trigonal Li₃CeBi₂ (space group P3̄m1) by HISS => mean atomic volume 24.0 Å3/atom; vs experiment: volume 23.63 Å³/atom (200 K, diffraction)
KAgCaSeS (space group P-1) by DD-r2SCANH => calculated bandgap 4.29 eV